Computed values

Crystal	Symmetry	System	Theory	Remark	Result	measured
Ag2F8HfNa	P2/m, no. 10	-	r2SCAN+rVV10	-	ΔE_hull 94 meV atom⁻¹; cohesive energy of the solid 4.47 eV/atom; crystal density 5.25 g/cc; ΔEf with SOC -2.696 eV/atom	-
LaS2Y	P4/mmm, no. 123	-	MACE-MPA-0 (machine-learned potential)	-	isotropic shear modulus μ (Hill approximation) 42.65 GPa; Hill-averaged Young's modulus 109.7 GPa; stiffness matrix element C11 140.4 GPa; stiffness matrix element C12 87.44 GPa; stiffness matrix element C13 27.66 GPa; stiffness matrix element C33 200.4 GPa	-
I41/amd YSi2(001) on R-3m PdCoO2(01-15)	-	-	r2SCAN+rVV10	-	work of separation 3.29 J m-2; minimum distance across the interface d_min 1.70 Å; contact potential Vc 0.262 eV	-
CaF3H	Cmce, no. 64	-	r2SCAN	-	magnitude of the H quadrupole coupling constant 0.061 MHz; max. NQR freq. (H) 0.047 MHz	-
InMg2N4P	Pmn2_1, no. 31	native N interstitial (N_i), in equilibrium with the phases into which the crystal would decompose	r2SCAN with HSE06 band edges	-	defect formation energy of the +2 charge state for EF at the valence band edge 1.59 eV; defect formation energy of the +1 charge state for EF at the valence band edge 2.13 eV; defect formation energy of the 0 charge state for EF at the valence band edge 3.26 eV; defect formation energy of the -1 charge state for EF at the valence band edge 5.72 eV	-
Na2TlPS4	I-42m	-	PBEsol	doubtful	electron effective mass m* 1.19 m_e	-
Ni2GeSi	P21/m	-	r2SCAN	-	volume 12.6 Å³/atom	-
GaLu5S9	P-1, no. 2	substitutional Er on the Lu site (Er_Lu), site 2i at 0.25 0.49 0.01, in the growth that favours it most	r2SCAN with HSE06 band edges	-	defect formation energy of the +1 charge state for EF at the valence band edge -0.08 eV; defect formation energy of the 0 charge state for EF at the valence band edge 0.03 eV; defect formation energy of the -1 charge state for EF at the valence band edge 3.15 eV; defect formation energy of the -2 charge state for EF at the valence band edge 6.50 eV	-
Ge12LaPt4	Im-3, no. 204	neutral H interstitial defect (H_i), 34-atom cell, from the pure elements	MACE-MPA-0 (machine-learned potential)	-	energy of formation 0.32 eV	-
CoCuKSe3	P2_1/m, no. 11	-	r2SCAN	-	D(EF) 0.50 per eV per atom	-
BiPdSb	P4/nmm, no. 129	-	r2SCAN+rVV10	-	volume 24.7 Å³/atom	-
As3PSn2Zn2	P1, no. 1	-	r2SCAN+rVV10	-	decomposition energy ΔEd (compound minus competing phases) 2 meV atom⁻¹	-
Ag3Ba2BiSb4	P-4m2, no. 115	-	r2SCAN+rVV10	-	σ_abs/V for a small spherical nanoparticle in water at λ = 400–700 nm 15 μm²/μm³; σ_abs/V for a small spherical nanoparticle in water at λ = 700–1350 nm 6.1 μm²/μm³	-
Br5Cs2Mo	P4/mmm, no. 123	-	HISS	not the ground state	magnetization M 0.38 Bohr magnetons per atom	-
La3TaO7	P-1	at 300 K	r2SCAN	-	a-axis lattice thermal conductivity 3.6 W/mK; lattice thermal conductivity along the b axis 3.0 W/mK; LTC along the c-axis 4.5 W/mK	-
AlScSn	Cmcm, no. 63	-	r2SCAN	-	⟨V_Bader⟩(Sc) 12.6 Å3; ⟨V_Bader⟩(Al) 17.7 Å3; ⟨V_Bader⟩(Sn) 33.2 Å3	-
BHfZr	P2_1/m, no. 11	P21/m order with 64% unlike pairs	vdW-DF3-opt1	-	calculated electronic band gap 0.00 eV	-
Na3MoO3F3	R3	-4.5% biaxial strain in the (0001) plane	PBEsol	-	volume 12.6 Å³/atom	unstrained Na3MoO3F3 (R3): volume 13.31 Å³/atom (diffraction)
HgMgSe2	Cm, no. 8	Se monovacancy (V_Se), site 2a at 0.31 0 0.44	r2SCAN+rVV10 with HSE06 band edges	further charges may be stable	(0/2+) charge transition level above the VBM 0.84 eV; (0/2+) charge transition level below the CBM 0.66 eV	-
IrO6SnSr	P-31c, no. 163	-	r2SCAN	-	NN Ir–O separation 1.93 Å; NN Sn–O separation 2.07 Å; NN Sr–O separation 2.54 Å	-
CLiNO	Pm, no. 6	-	rev-vdW-DF2	-	enthalpy of formation -0.32 eV/atom	-
CdLi2Pb	F-43m, no. 216	-	r2SCAN	-	unscreened Drude plasma energy 2.82 eV; ħω of the lowest plasmon 9.99 eV; αs (opaque sample) 45 %; daylight transmission at 10 nm thickness 18 %; average interband contribution to Im(ε) in the 800–2500 nm range 28	-
Au2CaEuGe2	Imm2, no. 44	-	r2SCAN	-	electron occupation of the 5d subshell per europium atom 1.8; EF-referenced center of mass of the occupied Eu 5d partial DOS -3.84 eV; electron occupation of the 4f subshell per europium atom 6.9; EF-referenced center of mass of the occupied Eu 4f partial DOS -0.43 eV; electron occupation of the 5d subshell per gold atom 9.6; EF-referenced center of mass of the occupied Au 5d partial DOS -5.31 eV	-
Li2S3Sn	C2/c, no. 15	holes	HSE06+SOC	-	S at carrier concentration 1e+18 cm⁻³ and T = 900 K 806 μV/K; S at carrier concentration 1e+19 cm⁻³ and T = 900 K 607 μV/K; S at carrier concentration 1e+20 cm⁻³ and T = 900 K 410 μV/K; S at carrier concentration 1e+21 cm⁻³ and T = 900 K 217 μV/K	-